Simulation summary

Calculations on C4H8Li2O8 (space group P-1) with r2SCAN+rVV10 yield an atomic volume of 8.4 A^3/atom. Measurements on it find a volume of 8.76 Å³/atom (120 K, diffraction).
Calculations on IrSiP (space group Pmn21) with r2SCAN yield an enthalpy of formation of -0.64 eV/atom.
Calculations on (NH4)2PaF7 (space group P21/c) with r2SCAN+rVV10 shifted to the HSE06 gap yield a refractive index at 589 nm for light polarized along a of 1.55, a refractive index nc at 589 nm of 1.58 and a refractive index for 589 nm light polarised parallel to the b-axis of 1.58.
With HSE06, we obtain for C9H6N2S (space group P-1) a computed band gap of 2.60 eV.
Calculations on SrCaB12 (space group P4/mmm) with r2SCAN yield a shortest B–B distance of 1.67 angstrom, a closest Ca–B contact distance of 3.05 angstrom and a closest Sr–B contact distance of 3.06 angstrom.
Calculations on Ti3WPd2 (space group Cmmm) (under an applied pressure of 1.5 GPa) with r2SCAN yield a minimum optical phonon frequency ω_min at the Γ point (imaginary modes negative) of 98.77 cm-1.
Calculations on Ba2Pd4SnGe3 (space group P-4m2) with r2SCAN yield an atomic volume of 21.9 A^3/atom.
With r2SCAN+U, we obtain for MnPtO4 (space group I41md) an electron effective mass m* of 0.55 m₀.
With r2SCAN, we obtain for Zr3NbC4 (space group R-3m) a Vzz(Nb) of -2.97 ×10²¹ V/m², a η of the EFG at Nb of 0.00, an absolute value of the nuclear quadrupole coupling constant of niobium of 23.0 MHz and a highest zero-field quadrupole resonance frequency of the Nb nuclei of 3.83 MHz.
Calculations on YOBr (space group P4/nmm) with r2SCAN+rVV10 yield a closest Y–O contact distance of 2.22 angstrom and a closest Y–Br contact distance of 3.16 angstrom.
With r2SCAN+U, we obtain for CsCrF6 (space group R-3m) a computed band gap of 0.88 eV.
Calculations on Ba4TeSe3 (space group R-3m) with SevenNet-l3i5 (machine-learned potential) (remark: without LO-TO splitting) yield a maximum zone-center phonon frequency (no LO-TO splitting) of 126 cm-1.
With PET-OMat-S (machine-learned potential), we obtain for NiAu2CuSn2 (space group Immm) (uniaxial strain ∥ [001]: +1.5%) a minimum optical phonon frequency ω_min at the Γ point (imaginary modes negative) of 49.25 cm-1.
Calculations on electrons in K2U2O7 (space group P21/c) with HSE06 + SOC yield a Seebeck coefficient S at T = 600 K and doping concentration 1e+18 cm⁻³ of -676 μV/K, a Seebeck coefficient S at T = 600 K and doping concentration 1e+19 cm⁻³ of -478 μV/K, a Seebeck coefficient S at T = 600 K and doping concentration 1e+20 cm⁻³ of -281 μV/K and a Seebeck coefficient S at T = 600 K and doping concentration 1e+21 cm⁻³ of -95 μV/K.
Calculations on RhPd4Pt4 (space group I4/mmm) with r2SCAN yield a free-carrier plasma frequency of 6.25 eV, a root-mean-square Fermi velocity of 4.33 ×10⁵ m/s, a figure of merit ρ0λ of 6.55 ×10⁻¹⁶ Ω m², a smallest principal plasma frequency of 6.14 eV, a Drude plasma energy (maximum over directions) of 6.46 eV and an electrical resistivity times electron mean free path (ρ·λ) for transport along the best axis of 6.04 ×10⁻¹⁶ Ω m².
With r2SCAN+rVV10, we obtain for ThGeTe (space group I4/mmm) a polarised reflectance contrast ΔR at 555 nm of 8 points.